DFT-HSE06 gives Cd2MgSe2S [No. 36] a theoretical least direct gap of 2.46 eV and a theoretical band gap with spin-orbit coupling of 2.38 eV.

DFT-HSE06 predicts that Mn2KFr2F7 [No. 139] has a theoretical least direct gap of 4.73 eV and a theoretical band gap with spin-orbit coupling of 4.70 eV.

DFT-HSE06 gives C18H32CdN6O8 [No. 5] a theoretical least direct gap of 6.28 eV and a theoretical band gap with spin-orbit coupling of 6.27 eV.

DFT-HSE06 predicts that V2Zn3O8 [No. 15] has a theoretical least direct gap of 4.61 eV and a theoretical band gap with spin-orbit coupling of 4.60 eV. In the lab, V2Zn3O8 (Cmce) shows a band gap of 2.96 eV (powder, UV-vis absorption edge with integrating sphere).

DFT-HSE06 predicts that V2CrMg3F12 [No. 2] has a theoretical least direct gap of 3.82 eV.

r2SCAN+rVV10 predicts that BiS2 [No. 12] has a theoretical least direct gap of 1.54 eV.

DFT-HSE06 gives CaRhF6 [P312] a theoretical least direct gap of 2.37 eV.

DFT-HSE06 predicts that HgAgF3 [No. 161] has a theoretical least direct gap of 1.65 eV, a theoretical band gap with spin-orbit coupling of 1.48 eV and a theoretical least direct gap with spin-orbit coupling of 1.48 eV.

DFT-HSE06 gives Al2GeS [No. 122] a theoretical least direct gap of 2.13 eV.

DFT-HSE06 gives PuZn3Cs2F12 [No. 166] a theoretical least direct gap of 2.98 eV.

DFT-HSE06 predicts that Rb3ThF7 [Cm] has a theoretical least direct gap of 8.03 eV, a theoretical band gap with spin-orbit coupling of 7.72 eV and a theoretical least direct gap with spin-orbit coupling of 7.76 eV.

DFT-HSE06 predicts that PtAgLiCl6 [No. 163] has a theoretical least direct gap of 2.58 eV, a theoretical band gap with spin-orbit coupling of 2.53 eV and a theoretical least direct gap with spin-orbit coupling of 2.59 eV.